## orthorhombic DyCoB4 [Pbam]
a learned potential, Reuss's bound at 300 K, on a structure that the potential relaxed and DFT didn't results
bulk modulus in the Reuss approximation at 300 K computed with a machine-learned force field: 200.8 GPa

## orthorhombic Bi3AlS6 [Cmc21]
r²SCAN and r²SCAN+rVV10 results
remark: signs depend on the cell's orientation
electro-optic tensor element r42: -9.43 pm/V
electro-optic tensor element r23: -6.24 pm/V
electro-optic tensor element r33: 5.64 pm/V
electro-optic tensor element r51: -5.17 pm/V
electro-optic tensor element r13: -4.39 pm/V

## CrMn2SnN [P4/mmm]
r²SCAN+SOC results
magnetic anisotropy constant K: -0.53 MJ/m³
anisotropy energy E_ani: -0.077 meV per magnetic atom

## cubic MoFeCoSi [F-43m]
DFT-PBEsol results
lowest ω_opt(Γ) (< 0 if imaginary): 226.5 1/cm

## Sc8As3Se4 [C2/m]
DFT-r2SCAN results
enthalpy of formation: -1.61 eV/atom

## Li3(TeO3)(OH) [P21/m]
r²SCAN+rVV10 results
average volume per atom: 11.3 Å³/atom
expt.: volume 11.85 Å³/atom (293 K, diffraction)

## monoclinic CdSnSTe [Cm]
DFT-HSE06 results
remark: doubtful: it includes the strain energy of another functional's geometry
enthalpy of formation: -0.35 eV/atom

## CaLaPdAu [Amm2]
DFT-r2SCAN results
plasma energy ħω_p: 3.96 eV
Fermi velocity vF (rms): 4.87 ×10⁵ m/s
ρ0λ product: 16.2 ×10⁻¹⁶ Ω m²
smallest intraband plasma frequency: 2.97 eV
ħω_p (max): 4.52 eV
ρ0λ along the best axis: 13.3 ×10⁻¹⁶ Ω m²

## orthorhombic Sr3Ca [Pmmm]
DFT-r2SCAN results
cohesive energy per atom: 1.85 eV/atom
density ρ: 2.37 g/cm3

## cubic calcium pyrotantalate (Ca2Ta2O7) [Fd-3m], uniaxial strain ε = +0.5% along [110]
PET-OMAD-S (machine-learned potential) results
average volume per atom: 12.9 Å³/atom
expt.: unstrained Ca2Ta2O7 (Fd-3m): volume 12.67 Å³/atom (diffraction)

## monoclinic AsTeSe4 [C2/m]
r²SCAN+rVV10 results
calculated electronic band gap Eg with SOC included: 0.00 eV

## full-Heusler MnCo2Al
mBEEF results
remark: doubtful: the average over energy may be far from the value at the Fermi level itself, and can even change the other way
DOS within ~0.4 eV of EF: 0.764 states/eV per atom

## tetragonal FeRuSi2 [P4/mmm]
DFT (LDA) results
calculated energy gap: 0.00 eV

## orthorhombic Pd4SnSb3 [Imm2]
DFT-r2SCAN results
elastic stiffness C44: 52.5 GPa
elastic stiffness C55: 20.3 GPa
elastic stiffness C66: 51.5 GPa

## orthorhombic Ca5ScAu6 [Cmmm]
DFT-r2SCAN results
resistivity–mean free path product along the worst axis: 13.7 ×10⁻¹⁶ Ω m²

## trigonal Ba6Pt2Au [P-31m]
r²SCAN+rVV10 results
total DOS at the Fermi energy calculated with SOC: 0.62 per eV per atom